DFT results

[r2SCAN meta-GGA] tetragonal Rh₃RuMn₂Ge₂ (P4/nmm, no. 129): maximum local magnetic moment = 3.85 μ_B, Js = 0.97 T, abs((N_↑ − N_↓)/(N_↑ + N_↓)) at EF = 83 %, FM stabilisation energy against the most favourable competing order = 15.5 meV per magnetic atom
[r2SCAN meta-GGA] fluorite-type NbH2 (Fm-3m): lowest optical phonon frequency at Γ (imaginary shown as negative) = 1058 cm^-1, electron-phonon coupling constant λ = 0.455, electronic MFP λe (T = 300 K) = 6.668 nm
[r2SCAN meta-GGA] rhombohedral copper cobaltite (R3m, no. 160): mass density = 6.18 g cm⁻³, ΔE vs. competing phases = 45 meV per atom, cohesive energy per atom = 4.67 eV per atom, electronic density of states at the Fermi level N(EF) = 0.41 per eV per atom
[PBEsol with the coupling to phonons] cubic HgPdBa₂ (Fm3̄m, no. 225): electronic specific heat coefficient γ = 12.97 mJ/(mol K²)
[r2SCAN meta-GGA] ordered MgBr₁.₅Cl₀.₅, 2D slab: conduction band minimum below the vacuum level = 2.77 eV
[r2SCAN+U] tetragonal FeNiNa₂O₄ (I4̄, no. 82): magnetization M = 0.25 μB per atom
[r2SCAN with spin-orbit coupling] trigonal Sn₂Ba (P3̄m1, no. 164): Eg (r2SCAN+SOC) = 0.00 eV, r2SCAN topological gap = 0.00 eV
[DFT (PBEsol)] tetragonal LiKTe (P4/nmm, no. 129): unit-cell parameter a = 4.777 Å, unit-cell edge length c = 7.654 Å, mass density = 3.301 g cm⁻³, average nearest-neighbor distance = 3.058 Å, mean Te–neighbor distance (4 nearest neighbors) = 2.834 Å; vs measured: a = 4.839, c = 7.717 Å (diffraction)